Q: What does r2SCAN+rVV10 give for MoNa4O5 in C2/m, No. 12?
A: The volume is 13.6 Å³/atom.
In experiments on MoNa4O5 (P-1), the volume is 12.72 Å³/atom (diffraction).